Computed values

Task: estimate the DFT-r2SCAN result for ZnPdCa in C2/m, #12.
Answer: width of hyperbolic range 0.00 eV and mean interband ε2 from 800 to 2500 nm 30

Task: estimate the DFT-HSE06 result for Cd2AsCl2 in P21/c, #14.
Answer: calculated band gap 1.91 eV

Q: What does r2SCAN+rVV10 give for Pr2OCl3 in C2/m, #12?
A: The volume is 24.5 Å³ per atom.

Task: estimate the r2SCAN+rVV10 result for the (011) surface of Y6IrI10 in P-1 (ending in I over I (out of YI), I, Y (out of YI), Y and Y).
Answer: outer atoms move out from slab middle (I) 0.06 Å

Q: What does DFT-PBEsol give for ordered SnSe0.5S1.5 in R-3m, #166 (under biaxial strain of +2.4% in the (0001) plane, other dimensions fixed)?
A: The calculated band gap is 0.66 eV.

Q: What does DFT-r2SCAN give for Cd3SrC4N8 in R-3m, #166?
A: The lattice thermal conductivity across the c axis at 300 K is 3.338 W/(m K).

Task: estimate the DFT-r2SCAN result for Ga2Co2Ge in P-3m1, #164.
Answer: nearest neighbours (Co–Ge) 2.38 Å and nearest neighbours (Co–Ga) 2.44 Å

Task: estimate the DFT-r2SCAN result for Al4CoZr in Pmma, #51.
Answer: unscreened plasma energy of free electrons 3.00 eV, least unscreened plasma energy over polarisations 2.14 eV, lowest plasmon 16.63 eV, plasmonic quality −ε1/ε2 at 633 nm 0.03, sunlight absorbed by an opaque piece 43 % and daylight through a 10 nm film 22 %

Task: estimate the r2SCAN+SOC result for p-type carriers in TlC3H2Se in P-1, #2.
Answer: Seebeck coefficient at 600 K (doping 1e+18 per cm³) 668 μV/K, Seebeck coefficient at 600 K (doping 1e+19 per cm³) 470 μV/K, Seebeck coefficient at 600 K (doping 1e+20 per cm³) 275 μV/K and Seebeck coefficient at 600 K (doping 1e+21 per cm³) 95 μV/K

Task: estimate the r2SCAN+rVV10 result for NpK2I6 in R-3, #148.
Answer: mean Bader charge (K) 0.85 e, mean Bader charge (Np) 1.91 e and mean Bader charge (I) -0.60 e

Q: What does DFT-r2SCAN give for Al2Cu2PdCoTi2 in P-4m2, #115?
A: The largest spin moment within a sphere is 1.44 μB.

Q: What does r2SCAN+rVV10 give for Rh4TiSc3AsTe3 in Pm, #6?
A: The magnetic moment is 0.00 μB per atom.

Q: What does r2SCAN+U give for UCaTlBr6 in P-31c, #163?
A: The formation energy is -1.79 eV per atom.

Q: What does rVV10 give for a 2D sheet of SnAt2 in P63mc, #186 (1-layer)?
A: The cleavage energy is 0.30 J/m².

Q: What does DFT-r2SCAN give for Ga3RuSc3Ge2 in P-62m, #189?
A: The permittivity at 633 nm (ε1) is 12 and the permittivity at 633 nm (ε2) is 20.

Q: What does DFT-r2SCAN give for Ga2Ni3Zr in P63/mmc, #194?
A: The resistivity times mean free path along worst axis is 32.0 ×10⁻¹⁶ Ω m².

Q: What does DFT-r2SCAN give for Pd9Fe2Sc in P4/mmm, #123?
A: The shear modulus is 67.5 GPa, the Young's modulus is 180 GPa, the Poisson ratio is 0.33, the density is 10.4 g/cm³, the hydrostatic bulk modulus is 177 GPa and the universal anisotropy index is 0.83.

Q: What does DFT-r2SCAN give for Ca2VH6 in Fm-3m?
A: The distance to the next valence band of its spin is 0.00 eV.

Q: What does r2SCAN+rVV10 give for C16H14Cl2N2O2 in P-1, #2?
A: The energy above hull is 289 meV/atom, the cohesive energy is 4.97 eV/atom and the density is 1.62 g/cm³.

Task: estimate the DFT-r2SCAN result for SrTaO2N in Cc.
Answer: mean Bader basin volume (Sr) 16.0 Å³, mean Bader basin volume (Ta) 9.4 Å³, mean Bader basin volume (O) 13.1 Å³ and mean Bader basin volume (N) 14.2 Å³

Q: What does DFT-r2SCAN give for Cu3CaS3 in R-3, #148?
A: The width of hyperbolic range is 0.41 eV and the mean interband ε2 from 800 to 2500 nm is 4.3.

Q: What does r2SCAN+rVV10 give for an Ir (111)/HfO2 (210) (polar orthorhombic hafnia type) stack (remark: this method failed a lab check: a work of adhesion's change between two substrates)?
A: The work of separation is 1.51 J/m², the work of adhesion (at most twice the metal's surface energy) is 1.51 J/m² and the contact angle is 119 degrees.

Q: What does r2SCAN+U give for V4O5F7 in P1, #1?
A: The electron density of states mass is 6.6 m_e, the effective density of conduction states at 300 K is 4.3e+20 per cm³, the distance to the next conduction band of its spin is 0.37 eV, the hole mass is 6.9 m_e, the hole density of states mass is 10 m_e and the effective density of valence states at 300 K is 8.4e+20 per cm³.

In experiments on LiAlO2 (I41/amd), the density is 3.51 g/cm³ (δ).
Task: estimate the DFT-r2SCAN result for lithium aluminate (LiAlO2) in I41/amd, #141.
Answer: shear modulus 142 GPa, Young's modulus 335 GPa, Poisson ratio 0.17, density 3.53 g/cm³, hydrostatic bulk modulus 167 GPa and universal anisotropy index 0.67

Task: estimate the rVV10 result for the Nb_W defect in MoWSe2Te2 in P-3m1, #164 (1/6 substitution) (remark: doubtful).
Answer: net spin moment of the cell 0.231 μB and largest spin moment on one atom 0.050 μB

Q: What does DFT-r2SCAN give for orthorhombic CuS in Cmcm?
A: The permittivity at 633 nm (ε1) is 4.6 and the permittivity at 633 nm (ε2) is 1.5.

Task: estimate the DFT-r2SCAN result for NbV2Mo in Pmma.
Answer: field gradient Vzz (Nb) 1.58 ×10²¹ V/m², field gradient's asymmetry (Nb) 0.55, quadrupole coupling size (Nb) 12.2 MHz, highest NQR line (Nb) 1.99 MHz, field gradient Vzz (Mo) 4.31 ×10²¹ V/m² and field gradient's asymmetry (Mo) 0.86

In experiments on CaWO4 (I41/a), the highest zone-centre phonon is 911 cm⁻¹ (room-temperature Raman scattering).
Q: What does DFT-r2SCAN give for CaWO4 in I41/a (remark: without LO-TO splitting)?
A: The highest zone-center phonon is 925 cm⁻¹.

Task: estimate the DFT-r2SCAN result for CaPd2Zn9 in I41/amd.
Answer: states at the Fermi level 0.44 per eV per atom

Q: What does r2SCAN+U give for HfMnSb2O8 in Cmmm, #65?
A: The hole mass (along a) is 5.6 m_e and the hole mass (along c) is 6.3 m_e.

Q: What does SOGGA give for the neutral In_Ga defect (next to 1 In and 3 S) in GaIn3Se2S2 in Pm, #6 (32-site supercell, all Δμ = 0 relative to the elemental phases) (remark: doubtful: it includes the strain energy of another functional's geometry)?
A: The formation energy is 0.03 eV.

Q: What does DFT-r2SCAN give for the (100) surface of KYC8O8 in P4/mcc (remark: may be polar)?
A: The surface energy is 0.48 J/m².